Calculated properties

1. NiFe7 [R-3m, No. 166]: SevenNet-l3i5 (machine-learned potential) bulk modulus 154 GPa
2. VMnRbO4 [P6_3, No. 173]: r²SCAN+U bulk modulus 33 GPa
3. CdC7H2O6·3H2O [P1, No. 1]: DFT-r2SCAN bulk modulus 30 GPa
4. Ti4C2SiSn [P-6m2, No. 187]: DFT-PBEsol bulk modulus 162 GPa
5. Hf2SiAsTe2 [P-4m2, No. 115]: r²SCAN+D4 bulk modulus 46 GPa
6. Ga4InPt3Ba2 [P-4m2, No. 115]: DFT-r2SCAN bulk modulus 82 GPa
7. MgCd2ZnTe4 [R3m]: GAM bulk modulus 30 GPa
8. Al2Pt3Mg2 [R-3m, No. 166]: DFT-r2SCAN bulk modulus 132 GPa
9. La4Si2I [R-3m]: r²SCAN+rVV10 bulk modulus 36 GPa
10. PtMoZr2 [P4/mmm, No. 123]: DFT-r2SCAN bulk modulus 170 GPa
11. C10Br8 [P2_1/c, No. 14]: PET-MAD-S 1.6+D3(BJ) (machine-learned potential) bulk modulus 11 GPa
12. BiSeCl [Pnma]: r²SCAN+rVV10 bulk modulus 27 GPa
13. orthorhombic perovskite GaLaO3: revPBE+D3, under hydrostatic pressure bulk modulus 159 GPa; vs observed: bulk modulus = 172 GPa (isothermal equation of state from diffraction to 2.2 GPa)
14. Lu2Ge2O7 [C2/m, No. 12]: DFT-r2SCAN bulk modulus 142 GPa
15. C12H18N8O6 [P-1, No. 2]: r²SCAN+rVV10 bulk modulus 17 GPa
16. MnZn4Te5 [Cm, No. 8]: r²SCAN+rVV10 bulk modulus 50 GPa
17. Sc4GePTe2 [P2/m, No. 10]: DFT-r2SCAN bulk modulus 78 GPa
18. MnP-type WP [Pnma]: CHGNet 0.3.0 (machine-learned potential) bulk modulus 159 GPa
19. Ag2CdSiSeS3 [P1]: DFT-r2SCAN bulk modulus 54 GPa
20. Nb2Cu [Fmmm]: DFT-r2SCAN bulk modulus 161 GPa
21. Mg4Ag3In [P4/mmm]: DFT-r2SCAN bulk modulus 64 GPa
22. La2Ni4ZnSi3 [P4mm]: DFT-r2SCAN bulk modulus 111 GPa
23. PtBaF6 [R-3, No. 148]: DFT-r2SCAN bulk modulus 45 GPa
24. Ta2CaO6 [Pnma, No. 62]: DFT-r2SCAN bulk modulus 141 GPa
25. MgHgZn2Se4 [P-4m2]: DFT-PBEsol bulk modulus 56 GPa
26. rorisite (CaClF): r²SCAN+rVV10 bulk modulus 62 GPa
27. ZnY2Sb4 [P-4m2, No. 115]: PET-MAD-S 1.6 (machine-learned potential) bulk modulus 59 GPa
28. Bi4As2S3 [P-3m1, No. 164]: r²SCAN+rVV10 bulk modulus 44 GPa
29. PdNiTe4 [P2/m, No. 10]: r²SCAN+rVV10 bulk modulus 59 GPa
30. C6H18Cl2N18NiO4 [P3, No. 143]: r²SCAN+rVV10 bulk modulus 24 GPa
31. La2Ni2In [P4/mbm]: DFT-r2SCAN bulk modulus 67 GPa
32. AlPt3 [Pm-3m, No. 221]: DFT-r2SCAN bulk modulus 248 GPa